First-principles data

At the DFT (r2SCAN) level, a (110)-oriented CrTe surface [#131] shows a surface energy per unit area of 0.41 J/m2.
At the HSE06 on a learned potential's paths level, diffusion of interstitial O in ZrSnO4 [#119] (path: the easiest) shows an activation energy for migration of 1.46 eV.
According to DFT (PBEsol), a (100)-oriented ScAsS surface [#129] (t_film = 5.5 Å) has a work function φ of 4.86 eV.
At the DFT (r2SCAN) level, TiNbP [Pnma] shows a Drude plasma frequency of 2.8 eV, a root-mean-square Fermi velocity of 0.38 ×10⁶ m/s, an Allen–Dynes logarithmically averaged phonon energy of 25 meV, a λ-weighted rms phonon frequency √⟨ω²⟩ of 30 meV, a λ⟨ω²⟩ of 210 meV² and a median phonon energy weighted by α²F(ω)/ω of 24 meV.
At the DFT (r2SCAN) level, Sc2Zn2Ga [#65] shows an interband ε_2 at 0.5 eV of 67, an interband ε_2 at 0.75 eV of 37, an interband ε_2 at 1 eV of 19, an interband ε_2 at 1.25 eV of 17, an interband ε_2 at 1.5 eV of 15 and an interband ε_2 at 2 eV of 13.
According to DFT (r2SCAN), La2PtGa [#38] has a cell volume per atom of 26.5 Å^3/atom.
At the DFT (r2SCAN) level, LaMgReO6 [P312] shows a ΔE_hull of 29 meV atom⁻¹, a cohesive energy per atom of 5.99 eV per atom, a ρ_calc of 6.17 g/cm^3 and a formation energy per atom including spin-orbit coupling of -2.620 eV per atom.
At the DFT (r2SCAN) level, half-Heusler DyNiSb (T = 600 K) shows a cubic anharmonic force as a percentage of the harmonic force at classical thermal displacements of 20, a 100 × τ_4ph⁻¹/τ_total⁻¹ for heat-carrying modes of 14 and a Wigner coherence term as a percentage of total κ_L of 3.
At the HSEsol level, BaIn4Se7 [Pc] shows a formation enthalpy of -0.94 eV per atom.
At the rev-vdW-DF2 level, C11H8BrN3O [P-1] (at 1 GPa) (remark: doubtful) shows a harmonic mean of the directional hole effective masses of 2.289 m₀.
According to hybrid DFT (HSE06), N_O in Ti3Sn7O20 [#65] (Wyckoff site 4h, x = 0.19, y = 0, z = 0.5) has an acceptor ionization energy (0/-) of 1.95 eV and an E_CBM - E(0/-) of 1.75 eV.
At the DFT (r2SCAN) level, As on Si's site next to Hf on Si's site in alpha-quartz SiO2 [P3221] (remark: As_Si–Hf_Si(-1) has rearranged away from the named sites; the host may rearrange around As_Si–Hf_Si(-1)) shows a metastable acceptor ionization energy (0/-) of 2.69 eV.
At the r²SCAN+rVV10 level, CaCd(OH)2Cl2 [#156] shows a first-neighbor distance r(O–H) of 0.97 angstrom, a first-neighbor distance r(Cd–O) of 2.28 angstrom, a first-neighbor distance r(Ca–O) of 2.29 angstrom and a first-neighbor distance r(H–Cl) of 2.63 angstrom.
At the DFT (PBEsol) level, Ba2Mg3AlGe4 [P-4m2] shows a formation enthalpy of -0.46 eV per atom.
According to r²SCAN + spin-orbit coupling, Au2InGaO6 [#15] has a spin-orbit-induced spin splitting in the valence band of 0.00 meV, a k-linear spin-splitting coefficient of the valence band of 0.00 eV Å, a conduction-band spin splitting Δ_c of 0.00 meV and a conduction-band spin-splitting coefficient α of 0.00 eV Å.
According to DFT (r2SCAN), LiAgZn2F8 [#65] has a r2SCAN gap without SOC of 0.18 eV.
According to rVV10, C6F4I2 [#14] (pressurized to 1.5 GPa) has a cell volume per atom of 15.9 Å^3/atom. Experiment gives C6F4I2 (P21/c) at ambient pressure a volume of 17.39 Å³/atom (180 K, diffraction).
According to DFT (PBEsol), RuGa3 [#136] has a highest Gamma-point phonon wavenumber of the calculated cell of 316.2 1/cm.
According to DFT (r2SCAN), a (100)-oriented K2MoO3S surface [#12] (K termination above O) has a surface energy per unit area of 0.27 J/m2.
According to DFT (r2SCAN), Sr2MnZn2As2O2 [#139] has a B_0 of 73 GPa.
At the r²SCAN+U level, Sr6Ni5O15 [#155] (T = 600 K) shows a frequency ω at which the normalized cumulative κ_L of 100 nm grains reaches 50% of 58 1/cm and a frequency ω at which the normalized cumulative κ_L of 100 nm grains reaches 90% of 385 1/cm.
At the r²SCAN with HSE06 band edges level, Cl_S in skutterudite Co2Ge3S3 [#148] (site (0.05, 0.45, 0.1), multiplicity 18, Wyckoff letter f) (remark: further charges may be stable) shows an E(+/0) - E_VBM of 1.14 eV and a donor ionization energy (+/0) of 0.05 eV.
At the r²SCAN+U level, BaMn(SO4)2 [#12] shows a magnitude of C_Q(Mn) of 18.0 MHz, a highest-frequency Mn NQR line of 5.32 MHz, an EFG V_zz (S) of -0.65 ×10²¹ V/m², an EFG asymmetry parameter η at the S site of 0.38, a magnitude of C_Q(S) of 1.10 MHz and a highest-frequency S NQR line of 0.561 MHz.
At the hybrid DFT (HSE06) level, KGd2AgS4 [#63] shows a computed smallest valence-to-conduction band separation at the same k-point of 2.34 eV.
According to DFT (r2SCAN), Ir4Si5 [#11] (T = 600 K) has a 50% thermal conductivity accumulation frequency of 60 1/cm and a 90% thermal conductivity accumulation frequency of 136 1/cm.
At the DFT (r2SCAN) level, LaFe3Al2 [#65] shows a cell volume per atom of 17.2 Å^3/atom.
According to DFT (r2SCAN), an atomically thin sheet of ScGeBiTe4 (strained +1.5% along both in-plane axes) (remark: doubtful) has an ionization potential of 6.08 eV.
At the r²SCAN+U level, Ba3MgW2O9 [#5] shows a hole effective mass along the b axis of 2.4 m₀, a m_h* (3° from c) of 3.3 m₀ and an effective hole mass along a direction tilted 3° from the normal to the b–c plane of 5.3 m₀.
According to DFT (r2SCAN), SrCa3Pb2Sn2Po6Te2 [#69] has a cell volume per atom of 35.6 Å^3/atom.
At the hybrid DFT (HSE06) level, NaCr2AmO8 [#119] shows a computed E_gap of 2.26 eV.
According to DFT (r2SCAN), TlBa2PuF8 [#119] has a computed smallest valence-to-conduction band separation at the same k-point of 0.95 eV.
At the DFT (r2SCAN) level, Mo4SnGeC2 [#187] shows a Fermi-level DOS projected onto Mo 4d orbitals (per eV per Mo atom) of 0.91, a Fermi-level DOS projected onto Sn 5s orbitals (per eV per Sn atom) of 0.054, a Fermi-level DOS projected onto Sn 5p orbitals (per eV per Sn atom) of 0.21, a Fermi-level DOS projected onto Ge 4s orbitals (per eV per Ge atom) of 0.018, a Fermi-level DOS projected onto Ge 4p orbitals (per eV per Ge atom) of 0.18 and a Fermi-level DOS projected onto C 2p orbitals (per eV per C atom) of 0.10.